Computed values

Q: What does r2SCAN give for tetragonal ordered Hf0.5Zr0.5C (space group P4/mmm) (at 600 K)?
A: The median free path of the heat carriers is 29 nm, the median heat-carrier speed is 3.2 km/s and the median relaxation time of heat-carrying phonons is 11 ps.

Q: What does r2SCAN+rVV10 give for a-Ge49Te28Se23 (at.%) (remark: a learned potential made the glass)?
A: The specific heat capacity in the harmonic approximation at 500 K is 0.275 kJ/(kg K) and the specific heat capacity in the harmonic approximation at 600 K is 0.276 kJ/(kg K).

Q: What does HSE06 give for O-site F in tetragonal LaAuO (space group P4/nmm) (remark: The perfect crystal gains by a distortion that a defect or a carrier set off in another calculation, so it is probably unstable at 0 K, and these numbers are for the undistorted form)?
A: The trap level E_t − E_v (0/+1) is 0.38 eV and the trap depth E_c − E_t (0/+1) is 0.00 eV.

Task: estimate the r2SCAN result for Ge5C3 (space group R3m).
Answer: crystal density 5.383 g/cc, ⟨d_NN⟩ 1.927 Å, a-axis length 3.158 Å, unit cell dimension c 42.77 Å and mean first-shell distance at the Ge site 2.275 Å

Q: What does r2SCAN+U give for BaSm2CoO5 (space group Immm)?
A: The electron effective mass for density of states calculations is 0.84 m_e, the conduction-band effective DOS at room temperature is 1.9e+19 cm^-3, the energy separation to the next conduction band of the same spin is 0.67 eV, the effective mass (holes) is 5.2 m_e, the valence-band density-of-states effective mass is 7.6 m_e and the valence-band effective DOS at room temperature is 5.3e+20 cm^-3.

Q: What does HSE06 give for cubic Ba2TiPoO6 (space group Fm-3m)?
A: The calculated minimum direct energy gap is 3.37 eV, the calculated E_g^SOC is 2.55 eV and the calculated direct gap E_g,dir with spin-orbit coupling included is 2.55 eV.

Task: estimate the r2SCAN result for trigonal Tl3BiPa2O9 (space group P-3m1).
Answer: electron effective mass for density of states calculations 13 m_e, conduction-band effective DOS at room temperature 1.2e+21 cm^-3, energy distance from the lowest conduction band to the next 1.18 eV, effective mass (holes) 0.72 m_e, valence-band density-of-states effective mass 1.9 m_e and valence-band effective DOS at room temperature 6.7e+19 cm^-3

Q: What does r2SCAN+rVV10 give for monoclinic CdSnSbAs (space group Cc) (at 600 K)?
A: The κ_L,a is 2.2 W/(m·K), the κ_L along b is 2.0 W/(m·K) and the κ_lat (c axis) is 2.2 W/(m·K).

Q: What does r2SCAN+U give for trigonal PbZnCoF6 (space group P-31c)?
A: The V/N is 15 Å3/atom.

Q: What does r2SCAN give for monoclinic Tl2CuPu3O12 (space group C2/m)?
A: The ΔE_f is -2.0 eV atom⁻¹.

Task: estimate the r2SCAN result for rhombohedral Y3InTe6 (space group R3).
Answer: ΔE_f -1.3 eV atom⁻¹

Task: estimate the r2SCAN result for monoclinic K4Be3O5 (space group C2/c).
Answer: V/N 15 Å3/atom

Q: What does r2SCAN give for the (101) tetragonal Ti3Mn2In surface (space group P4/mmm) (outermost layer Mn, subsurface Mn)?
A: The WF is 4.0 eV.

Task: estimate the r2SCAN result for cubic Y12Ni6Sb (space group Im-3).
Answer: average Ni Bader charge -1.91 e and average Sb Bader charge -2.15 e

Task: estimate the HSE06 + spin-orbit coupling result for the junction between CdSeTe (87.5% Te) and CdMgTe (6.25% Cd) on MgTe(110).
Answer: conduction band offset of Cd0.0625Mg0.9375Te with respect to CdSe0.125Te0.875 1.04 eV, valence band offset of CdSe0.125Te0.875 with respect to Cd0.0625Mg0.9375Te 0.628 eV, calculated band gap of CdSe0.125Te0.875 1.17 eV and calculated band gap of Cd0.0625Mg0.9375Te 2.84 eV

Q: What does r2SCAN-L give for orthorhombic LaNi2AsN (space group Cmcm) (+4.5% shear strain between [001] and [010])?
A: The average DOS within approximately ±0.2 eV of the Fermi level is 0.714 states/eV per atom, the energy relative to the unstrained structure is 6.397 meV per atom and the shearing stress (τ) is 3.086 GPa.

Task: estimate the r2SCAN+rVV10 result for CdIn4I6 (space group P4/mnc).
Answer: Bader volume averaged over Cd sites 18.3 Å³, Bader volume averaged over In sites 29.3 Å³ and Bader volume averaged over I sites 42.6 Å³

Task: estimate the r2SCAN result for hexagonal MnCoAs (space group P-62m).
Answer: average Mn Bader charge 0.87 e, average Co Bader charge -0.05 e and average As Bader charge -0.82 e

Q: What does r2SCAN give for tetragonal LiBeP (space group P4/nmm)?
A: The average Li Bader charge is 0.88 e, the average Be Bader charge is 1.61 e and the average P Bader charge is -2.49 e.

Q: What does r2SCAN give for trigonal Li2Ba3TaO6 (space group P-3m1)?
A: The spectral extent of optical hyperbolicity is 0.54 eV and the average interband contribution to Im(ε) in the 800–2500 nm range is 0.91.

Q: What does r2SCAN give for tetragonal HfTaC2 (space group P4/mmm)?
A: The modulus of elasticity in shear is 221 GPa and the Young's modulus (Y) is 531 GPa.
In the lab, HfTaC2 (alloy, Fm-3m) shows a Young's modulus of 549 GPa (95.7% dense).

Q: What does PBEsol give for tetragonal Ti4ZrN4 (space group I4/m) (-1.5% biaxial strain in the (001) plane)?
A: The lowest ω_opt(Γ) (< 0 if imaginary) is 193.4 cm⁻¹.

Task: estimate the HSE06 + spin-orbit coupling result for holes in Y2AlF9 (space group P-3m1).
Answer: maximum PF/τ at room temperature 27 ×10¹⁰ W/(m K² s), maximum PF/τ at 600 K 31 ×10¹⁰ W/(m K² s) and maximum PF/τ at 900 K 31 ×10¹⁰ W/(m K² s)

Q: What does LDA give for CdGaSbTe (space group R3m)?
A: The C44 is 19.93 GPa, the isotropic Poisson ratio (VRH) is 0.300, the longitudinal sound speed in the polycrystalline material is 3.674 km/s, the transverse elastic wave velocity in the polycrystal is 1.962 km/s and the Debye temperature derived from elastic moduli is 209.5 K.